Ba2NH [R-3m, no. 166], -1% isotropic strain within the (0001) plane; DFT-PBEsol; lattice parameter a 3.928 Å; cell parameter along the c axis 20.59 Å; mass per unit volume 5.246 g/cm3; mean nearest-neighbour (NN) spacing 2.786 Å; shortest center-to-vertex distance in the N coordination polyhedron 2.724 Å; longest center-to-vertex distance in the N coordination polyhedron 2.724 Å [measured: unstrained Ba2NH (R-3m): a = 4.026, c = 20.493 Å (293 K, diffraction)]
Cs3TeF [Pm-3m, no. 221]; DFT-PBE; lattice parameter a 5.917 Å
ordered Hf0.5Zr0.25Ti0.25N [Pmmm, no. 47], substitutional Cl impurity at the N site (Cl_N) (next to 4 Hf and 2 Ti), 1/16 substitution; DFT-PBEsol; lattice parameter a 3.189 Å; lattice parameter b 4.484 Å; cell parameter along the c axis 6.352 Å; average nearest-neighbor distance at the 6-coordinate dopant site 2.467 Å; change in cell volume per atom 3.261 %
Ti2CuAl [I4/mmm, no. 139]; DFT-PBEsol; lattice parameter a 3.860 Å; cell parameter along the c axis 7.880 Å; mass per unit volume 5.268 g/cm3; mean nearest-neighbour (NN) spacing 2.730 Å
YAlN2 [P3m1], at 6 GPa; DFT-PBEsol; lattice parameter a 3.408 Å; cell parameter along the c axis 5.381 Å; mass per unit volume 4.416 g/cm3; mean nearest-neighbour (NN) spacing 1.955 Å; shortest center-to-vertex distance in the N coordination polyhedron 1.840 Å; longest center-to-vertex distance in the N coordination polyhedron 2.022 Å
Ag2NiSn [Pm, no. 6]; DFT-PBE; lattice parameter a 5.569 Å; lattice parameter b 4.490 Å; cell parameter along the c axis 5.636 Å; mass per unit volume 9.329 g/cm3; mean nearest-neighbour (NN) spacing 2.673 Å; β (conventional cell) 96.78 deg
rhombohedral LaAlO3 [R-3c], at 1.5 GPa; DFT-PBEsol; lattice parameter a 5.339 Å; cell parameter along the c axis 13.01 Å; mass per unit volume 6.633 g/cm3; mean nearest-neighbour (NN) spacing 2.011 Å; shortest center-to-vertex distance in the La coordination polyhedron 2.482 Å; longest center-to-vertex distance in the La coordination polyhedron 2.857 Å [measured: LaAlO3 (pseudocubic perovskite, R-3c) at ambient pressure: density 6.51 g/cm³ (single crystal, 298 K); LaAlO3 (pseudocubic, R-3c) at ambient pressure: a = 3.792 Å (298 K, pseudocubic cell)]
LaZn5 [P6/mmm, no. 191]; DFT-PBEsol; lattice parameter a 5.366 Å; cell parameter along the c axis 4.192 Å; mass per unit volume 7.400 g/cm3; mean nearest-neighbour (NN) spacing 2.688 Å [measured: a = 5.427, c = 4.225 Å (CaCu5 type)]
Al2NP [R3m, no. 160]; DFT-PBEsol; lattice parameter a 3.447 Å; cell parameter along the c axis 17.44 Å; mass per unit volume 2.747 g/cm3; mean nearest-neighbour (NN) spacing 2.027 Å
RuIrAgCu [P3m1, no. 156]; DFT-PBEsol; lattice parameter a 2.704 Å; cell parameter along the c axis 8.828 Å; mass per unit volume 13.80 g/cm3; mean nearest-neighbour (NN) spacing 2.627 Å
MoSTe [R3m, no. 160]; r²SCAN+D3(BJ); lattice parameter a 3.350 Å; cell parameter along the c axis 19.50 Å; mass per unit volume 6.718 g/cm3; mean nearest-neighbour (NN) spacing 2.519 Å; average interlayer spacing 6.500 Å
ordered Zr0.5Ti0.5N [R-3m, no. 166]; DFT-PBEsol; lattice parameter a 3.109 Å; cell parameter along the c axis 15.15 Å; mass per unit volume 6.563 g/cm3; mean nearest-neighbour (NN) spacing 2.171 Å; smallest interatomic separation 2.146 Å
LaAg [R-3m, no. 166]; DFT-r2SCAN; lattice parameter a 5.398 Å; cell parameter along the c axis 6.600 Å; mass per unit volume 7.383 g/cm3; mean nearest-neighbour (NN) spacing 3.300 Å; Ag–neighbour distance averaged over the 8 closest atoms 3.304 Å
Rh3Bi2S2 [C2/m, no. 12], substitutional Sn impurity at the Bi site (Sn_Bi) (site 1 of 2), 12.5% Sn doping; DFT-PBEsol; lattice parameter a 11.26 Å; lattice parameter b 8.269 Å; cell parameter along the c axis 7.910 Å; average nearest-neighbor distance at the 6-coordinate dopant site 2.813 Å; change in cell volume per atom -0.654 %
SrPd2As2 [Fmmm, no. 69]; DFT-PBEsol; lattice parameter a 6.135 Å; lattice parameter b 6.181 Å; cell parameter along the c axis 10.25 Å; mass per unit volume 7.696 g/cm3; mean nearest-neighbour (NN) spacing 2.688 Å; Sr–neighbour distance averaged over the 16 closest atoms 3.347 Å
In2GaSb3 [I-4m2, no. 119]; DFT-PBEsol; lattice parameter a 4.518 Å; cell parameter along the c axis 19.15 Å; mass per unit volume 5.646 g/cm3; mean nearest-neighbour (NN) spacing 2.746 Å